First-principles data

Task: estimate the DFT-PBEsol result for Zn2AuGe in F-43m.
Answer: lowest optical-branch frequency at the BZ center (negative for an imaginary mode) 65.47 cm⁻¹

Q: What does DFT-PBEsol give for ZnAl2Se4 in I-4?
A: The lowest optical-branch frequency at the BZ center (negative for an imaginary mode) is 79.67 cm⁻¹, the directionally averaged lattice thermal conductivity κL at 300 K is 7.491 W m-1 K-1, the κL perpendicular to c at 300 K is 7.146 W m-1 K-1, the c-axis component of the lattice thermal conductivity tensor at 300 K is 8.180 W m-1 K-1 and the κl,avg (300 K, no isotope scattering) is 7.751 W m-1 K-1.

Q: What does DFT-PBEsol give for SrGe4 in I4/mmm?
A: The lowest optical-branch frequency at the BZ center (negative for an imaginary mode) is 60.77 cm⁻¹.

Task: estimate the DFT-PBEsol result for ordered AlP0.5Sb0.5 in P-4m2 (1 GPa).
Answer: lowest optical-branch frequency at the BZ center (negative for an imaginary mode) 87.00 cm⁻¹, directionally averaged lattice thermal conductivity κL at 300 K 31.62 W m-1 K-1, κL perpendicular to c at 300 K 35.44 W m-1 K-1, c-axis component of the lattice thermal conductivity tensor at 300 K 23.99 W m-1 K-1 and κl,avg (300 K, no isotope scattering) 32.33 W m-1 K-1

Task: estimate the PET-OMat-S (machine-learned potential) result for CaCP2 in R-3m.
Answer: lowest optical-branch frequency at the BZ center (negative for an imaginary mode) 125.2 cm⁻¹

Task: estimate the DFT (LDA) result for γ-TiAl (20 GPa).
Answer: lowest optical-branch frequency at the BZ center (negative for an imaginary mode) 321.2 cm⁻¹

Task: estimate the CHGNet 0.3.0 (machine-learned potential) result for a sheet of Bi2S3.
Answer: lowest optical-branch frequency at the BZ center (negative for an imaginary mode) 23.96 cm⁻¹

Task: estimate the DFT-r2SCAN result for hexagonal NbB2.
Answer: lowest optical-branch frequency at the BZ center (negative for an imaginary mode) 425.2 cm⁻¹, basal-plane resistivity due to electron-phonon scattering at 300 K 9.851 μΩ cm, c-axis electron-phonon resistivity at 300 K 9.797 μΩ cm, λ 0.800 and average distance an electron travels between collisions at 300 K 6.715 nm
Experiment gives NbB2 (P6/mmm) a resistivity of 12 μΩ cm (298 K, probably sintered sample) and an electron–phonon coupling constant of 0.36 (polycrystal, by McMillan's formula, McMillan formula from calorimetric Tc and Debye temperature).

Task: estimate the SevenNet-0 (machine-learned potential) result for Hg2ZnS3 in P3m1.
Answer: lowest optical-branch frequency at the BZ center (negative for an imaginary mode) 24.30 cm⁻¹

Q: What does DFT (LDA) give for zinc-blende CdTe in F-43m (-2% biaxial strain in the (001) plane)?
A: The lowest optical-branch frequency at the BZ center (negative for an imaginary mode) is 150.2 cm⁻¹.

Q: What does DFT-r2SCAN give for HfNb2CN2 in P-3m1?
A: The lowest optical-branch frequency at the BZ center (negative for an imaginary mode) is 104.2 cm⁻¹.

Task: estimate the DFT-PBEsol result for wurtzite GaN in P63mc (-2.25% biaxial strain in the (0001) plane).
Answer: lowest optical-branch frequency at the BZ center (negative for an imaginary mode) 132.4 cm⁻¹, directionally averaged lattice thermal conductivity κL at 300 K 263.1 W m-1 K-1, κL perpendicular to c at 300 K 264.1 W m-1 K-1, c-axis component of the lattice thermal conductivity tensor at 300 K 261.1 W m-1 K-1 and κl,avg (300 K, no isotope scattering) 350.4 W m-1 K-1
Experimentally, GaN (P63mc) has a thermal conductivity of 2 W/(cm K) (single crystal, 1e+18 carriers per cm³, in the basal plane, 298 K, n-type, laser flash). Experimentally, unstrained GaN (P63mc) has a thermal conductivity of 2 W/(cm K), or 200 W/(m K) (300 K) and a thermal conductivity of 200 W/(m K) (along c).

Task: estimate the DFT-PBEsol result for In2AgCu in P-6m2.
Answer: lowest optical-branch frequency at the BZ center (negative for an imaginary mode) 53.79 cm⁻¹

Task: estimate the DFT-PBEsol result for rutile-type ZnF2 (8 GPa).
Answer: lowest optical-branch frequency at the BZ center (negative for an imaginary mode) -62.01 cm⁻¹

Task: estimate the DFT-PBEsol result for Na3VSe4 in I-43m.
Answer: lowest optical-branch frequency at the BZ center (negative for an imaginary mode) 77.25 cm⁻¹

Q: What does MACE-MPA-0 (machine-learned potential) give for RuIrGeTi in P4mm?
A: The lowest optical-branch frequency at the BZ center (negative for an imaginary mode) is 89.97 cm⁻¹.